DFT results

1. rock-salt SrO (Fm-3m), +1% biaxial strain in the (110) plane: rigid-ion Morse (force field) mean atomic volume 17 Å3/atom [measured: unstrained SrO (Fm-3m): volume = 14.99 Å³/atom (diffraction)]
2. Y3IrRhPtZn3 (P3): r2SCAN meta-GGA a 7.155 Å, unit-cell edge length c 3.872 Å
3. ordered In0.8Al0.2N (R3m): GFN1-xTB (tight binding) (remark: without LO-TO splitting) top zone-centre optical mode 507 cm-1
4. Fe3Cr12S20 (P-1): r2SCAN meta-GGA E_f -0.9 eV per atom
5. VWP2 (Pmc21): PET-MAD-S 1.6 (machine-learned potential) frequency of the lowest Γ-point optical mode (negative values denote imaginary frequencies) 132.3 cm-1
6. CdAlSiN3 (P21), +3% biaxial strain parallel to (100): HSEsol (remark: without LO-TO splitting) top zone-centre optical mode 890 cm-1
7. quartz (silicon(IV) oxide) (P3221), Mg at the Si position paired with Mg at the Si position: HSE06 hybrid DFT (remark: Mg_Si–Mg_Si(-4) may not be converged; Mg_Si–Mg_Si can rearrange into a lower defect; shallow levels aren't counted) lowest stable charge state q_min -4 e
8. Y4AgSe2S (P2/m): r2SCAN meta-GGA silver 4d density of states at the Fermi energy per eV per silver atom 0.050, yttrium 4d density of states at the Fermi energy per eV per yttrium atom 0.93, selenium 4p density of states at the Fermi energy per eV per selenium atom 0.12, sulfur 3p density of states at the Fermi energy per eV per sulfur atom 0.069
9. SrMg5Al2 (Immm): r2SCAN meta-GGA C_abs/V of a small sphere in water (400–700 nm) 11 μm²/μm³, C_abs/V of a small sphere in water (700–1350 nm) 4.0 μm²/μm³
10. BaCu2Si2O7 (Pnma), absolute temperature 600 K: r2SCAN meta-GGA 50% quantile of the κ_L-weighted phonon frequency distribution 56 cm-1, 90% quantile of the κ_L-weighted phonon frequency distribution 287 cm-1
11. epsilon-Fe2N-type tungsten hemicarbide(10-10) surface: r2SCAN meta-GGA γ_surf 3.2 J m⁻²
12. osmium disilicide (OsSi2) (C2/m): r2SCAN meta-GGA elastic stiffness constant C11 494 GPa, elastic stiffness constant C12 97.8 GPa, elastic stiffness constant C13 135 GPa, elastic stiffness constant C22 369 GPa, elastic stiffness constant C23 114 GPa, elastic stiffness constant C33 432 GPa
13. MAX-phase Ti2CGe, +0.5% biaxial strain parallel to (10-10): HSE03 calculated electronic band gap 0.0 eV [measured: unstrained Ti2CGe (P63/mmc): band gap = 0 eV (a metal, no gap)]
14. wurtzite zinc monoselenide, -4.5% biaxial strain parallel to (10-10): GGA-PBEsol frequency of the lowest Γ-point optical mode (negative values denote imaginary frequencies) 43.44 cm-1, mean clamped-ion dielectric constant 7.263, long-wavelength refractive index n_∞ averaged over polarisation directions 2.695 [measured: unstrained ZnSe (F-43m): electronic permittivity = 5.7, refractive index = 2.44 (at 2000 nm, 298 K)]
15. antiperovskite La3AlN: r2SCAN+rVV10 reflectance at a wavelength of 450 nm 54 %, reflectance at a wavelength of 550 nm 52 %, reflectance at a wavelength of 633 nm 63 %, reflectance at a wavelength of 650 nm 63 %
16. Cd2(OH)3Cl (Pnma): r2SCAN meta-GGA shear modulus of elasticity 14.7 GPa, E 38.8 GPa, Poisson's ratio ν 0.32, crystallographic density D_x 4.10 g/cm^3, modulus of hydrostatic compression 36.0 GPa, universal anisotropic index 0.60